DFT results

Q: What does PBEsol+DMFT give for TiPt4 (space group I4/m)?
A: The electronic heat capacity coefficient is 14.800 mJ/(mol K²).

Q: What does PBEsol+DMFT give for tetragonal Fe2YGeP (space group I4mm, #107) (+2.4% uniaxial strain along [110])?
A: The electronic heat capacity coefficient is 7.605 mJ/(mol K²).

Q: What does PBEsol+DMFT give for tetragonal TiBa2S2Te2 (space group I4/mmm, #139) (on the lattice of Ba2ZrS2Te2)?
A: The electronic heat capacity coefficient is 2.625 mJ/(mol K²).

Task: estimate the PBEsol+DMFT result for cubic NiSeTe (space group P213, #198).
Answer: electronic heat capacity coefficient 5.625 mJ/(mol K²)

Q: What does PBEsol+DMFT give for orthorhombic VS (space group Cmcm, #63)?
A: The electronic heat capacity coefficient is 5.902 mJ/(mol K²).

Q: What does PBEsol+DMFT give for bcc Pd?
A: The electronic heat capacity coefficient is 3.579 mJ/(mol K²).
Measurements on Pd (Fm-3m) find a Sommerfeld coefficient of 9.42 mJ/(mol K²) (low-temperature calorimetry).

Q: What does PBEsol+DMFT give for tetragonal TiW3Si8 (space group P4/mmm, #123)?
A: The electronic heat capacity coefficient is 6.05 mJ/(mol K²).

Task: estimate the PBEsol+DMFT result for Cr3N (space group P-6m2).
Answer: electronic heat capacity coefficient 25.928 mJ/(mol K²)

Task: estimate the PBEsol+DMFT result for orthorhombic Ni7FeB4 (space group Cmm2, #35) (+4.5% shear strain between [001] and [010]).
Answer: electronic heat capacity coefficient 36.61 mJ/(mol K²)

Task: estimate the PBEsol+DMFT result for trigonal V6N (space group P-31m, #162).
Answer: electronic heat capacity coefficient 31.682 mJ/(mol K²)

Q: What does PBEsol+DMFT give for V (space group Im-3m) (-1% biaxial strain in the (111) plane)?
A: The electronic heat capacity coefficient is 5.556 mJ/(mol K²).
In the lab, unstrained V (bcc, Im-3m) shows a Sommerfeld coefficient of 9.25 mJ/(mol K²).

Q: What does PBEsol+DMFT give for monoclinic Ni3Sc2Ge2 (space group Cm, #8)?
A: The electronic heat capacity coefficient is 16.996 mJ/(mol K²).

Task: estimate the PBEsol+DMFT result for tetragonal CuPdPtHf (space group I-4m2, #119).
Answer: electronic heat capacity coefficient 3.508 mJ/(mol K²)

Task: estimate the PBEsol+DMFT result for Sc5Co4Cu (space group P4/mmm).
Answer: electronic heat capacity coefficient 13.19 mJ/(mol K²)

Task: estimate the PBEsol+DMFT result for VCo2Zn (space group P4/mmm).
Answer: electronic heat capacity coefficient 14.324 mJ/(mol K²)

Q: What does PBEsol+DMFT give for orthorhombic Al2MnGe (space group Cmcm, #63) (-3% biaxial strain in the (010) plane)?
A: The electronic heat capacity coefficient is 17.104 mJ/(mol K²).

Q: What does PBEsol+DMFT give for tetragonal Ir2NbTaLa (space group I-4m2, #119)?
A: The electronic heat capacity coefficient is 7.820 mJ/(mol K²).

Q: What does PBEsol+DMFT give for 1T-VSe2 (space group P-3m1, #164) (-0.8% biaxial strain in the (0001) plane)?
A: The electronic heat capacity coefficient is 10.941 mJ/(mol K²).

Q: What does PBEsol+DMFT give for orthorhombic Ga2TiTa5C2 (space group Amm2, #38)?
A: The electronic heat capacity coefficient is 10.75 mJ/(mol K²).

Q: What does PBEsol+DMFT give for Pt4Ni3Ga (space group I4/mmm)?
A: The electronic heat capacity coefficient is 48.560 mJ/(mol K²).

Q: What does PBEsol+DMFT give for NiTe2 (space group Pnnm)?
A: The electronic heat capacity coefficient is 4.320 mJ/(mol K²).
Experimentally, NiTe2 (P-3m1) has a Sommerfeld coefficient of 4.59 mJ/(mol K²) (from the low-temperature heat capacity, on a single crystal).

Task: estimate the PBEsol+DMFT result for a (110) slab of cubic Cr3W (space group Fm-3m, #225) (10.3 Å film).
Answer: electronic heat capacity coefficient 11.200 mJ/(mol K²)

Q: What does PBEsol+DMFT give for CsCl-type CoSi (space group Pm-3m, #221) (-4.5% biaxial strain in the (001) plane, other dimensions held)?
A: The electronic heat capacity coefficient is 6.558 mJ/(mol K²).
Experiment gives CoSi (P213) a Sommerfeld coefficient of 1 mJ/(mol K²) (at a low temperature, from the heat capacity, on a single crystal).

Task: estimate the PBEsol+DMFT result for CuAl2-type FeGe2 (+3% uniaxial strain along [100], other dimensions held).
Answer: electronic heat capacity coefficient 36.33 mJ/(mol K²)

Task: estimate the PBEsol+DMFT result for trigonal VNbN2 (space group P3m1, #156).
Answer: electronic heat capacity coefficient 7.488 mJ/(mol K²)

Q: What does PBEsol+DMFT give for tetragonal V2ZrN (space group P4/nmm, #129)?
A: The electronic heat capacity coefficient is 10.804 mJ/(mol K²).

Q: What does PBEsol+DMFT give for hexagonal Ni3CoSiGe (space group P-6m2, #187)?
A: The electronic heat capacity coefficient is 13.812 mJ/(mol K²).

Task: estimate the PBEsol+DMFT result for tetragonal Al3NiRu2 (space group P4/mmm, #123).
Answer: electronic heat capacity coefficient 7.746 mJ/(mol K²)

Q: What does PBEsol+DMFT give for NiTlTe (space group C2/m)?
A: The electronic heat capacity coefficient is 2.829 mJ/(mol K²).

Q: What does PBEsol+DMFT give for orthorhombic NiMg2CaSe4 (space group Fmmm, #69)?
A: The electronic heat capacity coefficient is 9.400 mJ/(mol K²).

Q: What does PBEsol+DMFT give for trigonal MoHf2SiC4 (space group P3m1, #156) (P3m1 order with 20% unlike pairs)?
A: The electronic heat capacity coefficient is 8.504 mJ/(mol K²).

Task: estimate the PBEsol+DMFT result for orthorhombic GaZn3Ir2Fe4Ru2Ti4 (space group Fmm2, #42) (at 6 GPa).
Answer: electronic heat capacity coefficient 112.48 mJ/(mol K²)